Laboratory data

- Hg (β, body-centred tetragonal, I4/mmm, 2 atoms per cell): conventional cell volume (measured) 45.09 Å³
- InBr2 (Pnna, Z = 8, single crystal, single-crystal diffraction): conventional cell volume (measured) 858.9 Å³
- NdVO4 (zircon, I41/amd, Z = 4): conventional cell volume (measured) 345.7 Å³
- V3Ir (A15, Pm-3n, 8 atoms per cell): conventional cell volume (measured) 109.7 Å³
- CsGeBr3 (R3m, hexagonal axes, Z = 3, powder X-ray diffraction): conventional cell volume (measured) 539.9 Å³
- Cs2GeF6 (I1_1, Fm-3m, Z = 4): conventional cell volume (measured) 734.1 Å³
- SiO2 (alpha-quartz, P3121, Z = 3, powder XRD): conventional cell volume (measured) 113.2 Å³
- SiC (6H, P63mc, 12 atoms per cell): conventional cell volume (measured) 124.7 Å³
- ZnAl2Se4 (I-4, 14 atoms per cell): conventional cell volume (measured) 329.7 Å³
- Cu3SbS4 (I-42m, 16 atoms per cell, single crystal, four-circle single-crystal X-ray diffraction): conventional cell volume (measured) 312 Å³
- Fe2S3O12 (P21/c, 68 atoms per cell, diffraction): conventional cell volume (measured) 788.8 Å³
- CoSb3 (skutterudite, Im-3, Z = 8, 298 K): conventional cell volume (measured) 738 Å³
- H5C6BrO2 (I41/a, 224 atoms per cell, 293 K, diffraction): conventional cell volume (measured) 2565 Å³
- H3C2N2O (Cmcm, Z = 8, 299 K, diffraction): conventional cell volume (measured) 588.6 Å³
- KBH5C5NOF4 (Pbcm, Z = 4, 98 K, diffraction): conventional cell volume (measured) 828.7 Å³
- SrBr2 (Pnma, 12 atoms per cell, diffraction): conventional cell volume (measured) 451.8 Å³
- ZnC4N6 (Pnma, Z = 4, 123 K, diffraction): conventional cell volume (measured) 683.1 Å³
- Al5Mo (R-3c, hexagonal axes, 36 atoms per cell, diffraction): conventional cell volume (measured) 556.8 Å³
- Cu2HgSnSe4 (tetragonal, I-42m, 16 atoms per cell, XRD): conventional cell volume (measured) 387.9 Å³
- SrSi2 (SrSi2 type, P4332, 12 atoms per cell): conventional cell volume (measured) 279.7 Å³
- K2Mo4O13 (P-1, Z = 2, diffraction): conventional cell volume (measured) 560.6 Å³
- Ge3Ru2 (Pbcn, Z = 8, diffraction): conventional cell volume (measured) 587.2 Å³
- Sr3V2O7 (I4/mmm, 24 atoms per cell, single crystal, single-crystal diffraction): conventional cell volume (measured) 298.6 Å³
- Pr3AlN (cubic, Pm-3m, Z = 1, nitrogen-deficient): conventional cell volume (measured) 123.3 Å³
- VP (anti-NiAs type, P63/mmc, 4 atoms per cell, 298 K): conventional cell volume (measured) 54.42 Å³
- ThGeO4 (zircon, I41/amd, Z = 4, 300 K, powder neutron diffraction): conventional cell volume (measured) 342.9 Å³
- CeGa6 (P4/nbm, Z = 2, diffraction): conventional cell volume (measured) 281 Å³
- Zr3Ti2Ga3 (P63/mcm, Z = 2, diffraction): conventional cell volume (measured) 303.1 Å³
- Fe (α, bcc, Im-3m, 2 atoms per cell, 293 K): conventional cell volume (measured) 23.39 Å³
- Cu2H2C2Br2N3 (C2/c, 44 atoms per cell, 90 K, diffraction): conventional cell volume (measured) 625.1 Å³
- C7H7ClN2 (P-1, 34 atoms per cell, 298 K, diffraction): conventional cell volume (measured) 368.9 Å³
- C (graphite, P63/mmc, 4 atoms per cell, 293 K): conventional cell volume (measured) 35.06 Å³